First-principles data

calcium silicon nitride (I-42d) by DFT (r2SCAN) -> V/N 12.0 Å3/atom [experiment: CaSiN2 (Pbca): volume = 12.11 Å³/atom (150 K, diffraction)]
InPtZrLi (F-43m) by DFT (PBEsol) -> V/N 16.9 Å3/atom
Hf2NiN (Cmcm) by DFT (r2SCAN) -> V/N 13.8 Å3/atom
phosphonium bromide (P4/nmm) by r2SCAN+D3(BJ) -> V/N 12.7 Å3/atom
phi-In2Ag, +0.5% uniaxial strain parallel to [110] by hybrid DFT (HSE06) -> V/N 22.7 Å3/atom [experiment: unstrained In2Ag (I4/mcm): volume = 22.17 Å³/atom (diffraction)]
Pt6RuMn (Fm-3m) by DFT (PBEsol) -> V/N 14.6 Å3/atom
CuPd3Ca2As4 (P-4m2) by DFT (r2SCAN) -> V/N 18.8 Å3/atom
PdFe2CsBr8 (P1) by r2SCAN+U+rVV10 -> V/N 31.9 Å3/atom
Y3Sc4Rh4 (Immm) by DFT (r2SCAN) -> V/N 21.4 Å3/atom
Mg2Hg3Zn3Te8 (P3m1) by DFT (r2SCAN) -> V/N 32.5 Å3/atom
Al2B3N5 (I-4m2), at 2 GPa by PET-OMat-S (machine-learned potential) -> V/N 7.6 Å3/atom
Pd3RuY2Si4 (P-4m2) by DFT (r2SCAN) -> V/N 16.7 Å3/atom
Ba3SrPt2 (C2/m) by r2SCAN+rVV10 -> V/N 42.8 Å3/atom
ordered LiSn0.5Ge0.5Se0.5S1.5 (Cm) by SevenNet-l3i5 (machine-learned potential) -> V/N 23.3 Å3/atom
ScLu3Sb4 (Pm-3m), -3% uniaxial strain parallel to [111] by PET-OMAD-S+D3(BJ) (machine-learned potential) -> V/N 25.6 Å3/atom
Al3Se2S (C2/m), C2/m-ordered by DFT (r2SCAN) -> V/N 19.1 Å3/atom